- Mg2ZnO3 (space group P-6m2), -1% biaxial strain in the (0001) plane: DFT (r2SCAN) a-axis length 3.441 Å, length of lattice vector c 12.82 Å, crystal density 4.093 g/cm^3, mean NN distance 1.987 Å, shortest Mg nearest-neighbour distance 1.986 Å, first-shell Mg bond distance (max.) 2.153 Å
- trigonal ordered Ta$_{0.5}$Nb$_{0.5}$C (space group P3m1): DFT (PBEsol) a-axis length 3.027 Å, length of lattice vector c 5.718 Å
- W3C (space group Pnma), -1.6% biaxial strain in the (010) plane: DFT (r2SCAN) a-axis length 5.465 Å, unit-cell parameter b 7.674 Å, length of lattice vector c 4.899 Å, crystal density 18.22 g/cm^3, mean NN distance 2.159 Å, shortest W nearest-neighbour distance 2.147 Å
- tetragonal ordered Sc$_{0.25}$Ga$_{0.25}$Al$_{0.5}$N (space group P4mm): DFT (PBEsol) a-axis length 2.998 Å, length of lattice vector c 8.358 Å, crystal density 4.967 g/cm^3, mean NN distance 2.014 Å
- cubic CsAu (cesium auride) (space group Pm-3m): DFT (PBEsol) a-axis length 4.150 Å, crystal density 7.664 g/cm^3, mean NN distance 3.594 Å, shortest Au nearest-neighbour distance 3.594 Å, first-shell Au bond distance (max.) 3.594 Å [lab value: a = 4.258 Å (293 K, diffraction), density 7.065 g/cm³ (CsCl type)]
- tetragonal palladium oxide: DFT (PBEsol) a-axis length 3.043 Å, length of lattice vector c 5.365 Å, crystal density 8.181 g/cm^3, mean NN distance 2.028 Å [lab value: a = 3.03, c = 5.33 Å (X-ray and neutron diffraction), density 8.3 g/cm³]
- rock-salt BaSe (space group Fm-3m), at 1 GPa: DFT (PBEsol) a-axis length 6.506 Å, crystal density 5.217 g/cm^3, mean NN distance 3.253 Å, shortest Se nearest-neighbour distance 3.253 Å, first-shell Se bond distance (max.) 3.253 Å, change in cell volume -2.324 % [lab value: BaSe (cubic, Fm-3m) at ambient pressure: density 5.02 g/cm³ (298 K); BaSe (rock salt, Fm-3m) at ambient pressure: a = 6.59 Å]
- pyrite-type ruthenium disulfide: DFT (PBEsol) a-axis length 5.579 Å, crystal density 6.317 g/cm^3, mean NN distance 2.242 Å [lab value: a = 5.6 Å (pyrite, 298 K, X-ray diffraction), density 6.248 g/cm³ (laurite, X-ray density)]
- rhombohedral aluminum carbide, -0.5% equibiaxial strain in (0001): DFT (PBEsol) a-axis length 3.321 Å, length of lattice vector c 25.02 Å, crystal density 3.002 g/cm^3, mean NN distance 1.962 Å, shortest Al nearest-neighbour distance 1.919 Å, first-shell Al bond distance (max.) 2.173 Å [lab value: unstrained Al4C3 (D71, R-3m): a = 3.33, c = 24.94 Å; unstrained Al4C3 (R-3m): density 2.99 g/cm³ (theoretical density)]
- hcp zinc: DFT (r2SCAN) a-axis length 2.622 Å, length of lattice vector c 4.823 Å, crystal density 7.559 g/cm^3, mean NN distance 2.622 Å, average distance between Zn and its 12 nearest neighbours 2.735 Å [lab value: a = 2.665, c = 4.947 Å (293 K), density 7.14 g/cm³ (hcp, 293 K)]
- MgMoN2 (space group P63/mmc), at 16 GPa: DFT (PBEsol) a-axis length 2.851 Å, length of lattice vector c 10.29 Å, crystal density 6.799 g/cm^3, mean NN distance 2.085 Å, shortest Mg nearest-neighbour distance 2.097 Å, first-shell Mg bond distance (max.) 2.097 Å [lab value: MgMoN2 (P63/mmc) at ambient pressure: a = 2.924 Å (powder XRD)]
- hexagonal lanthanum oxysulfide (space group P-3m1): DFT (PBEsol) a-axis length 4.016 Å, length of lattice vector c 6.872 Å, crystal density 5.916 g/cm^3, mean NN distance 2.520 Å, shortest La nearest-neighbour distance 2.397 Å, first-shell La bond distance (max.) 2.403 Å [lab value: a = 4.051, c = 6.943 Å (A-type rare earth oxide), density 5.81 g/cm³ (hexagonal)]
- monoclinic ordered Hf$_{0.5}$Zr$_{1.5}$CN (space group Cm), -4.5% equibiaxial strain in (001): DFT (LDA) a-axis length 10.24 Å, unit-cell parameter b 3.087 Å, length of lattice vector c 5.755 Å, crystal density 9.363 g/cm^3, mean NN distance 2.199 Å, shortest C nearest-neighbour distance 2.188 Å
- delta-AuSn (space group P63/mmc), at 2 GPa: DFT (PBEsol) a-axis length 4.302 Å, length of lattice vector c 5.504 Å, crystal density 11.88 g/cm^3, mean NN distance 2.796 Å, shortest Sn nearest-neighbour distance 2.840 Å, first-shell Sn bond distance (max.) 2.840 Å [lab value: AuSn (hP4, P63/mmc) at ambient pressure: a = 4.322, c = 5.523 Å; AuSn (δ, NiAs type, P63/mmc) at ambient pressure: density 11.74 g/cm³]
- tetragonal AlRhRuNb (space group P4mm): DFT (r2SCAN) a-axis length 3.005 Å, length of lattice vector c 6.443 Å, crystal density 9.245 g/cm^3, mean NN distance 2.615 Å
- Nowotny–Juza lithium zinc arsenide: DFT (PBEsol) a-axis length 5.882 Å, crystal density 4.805 g/cm^3, mean NN distance 2.547 Å, average distance between Zn and its 4 nearest neighbours 2.547 Å [lab value: a = 5.924 Å (fluorite), density 4.58 g/cm³ (zincblende)]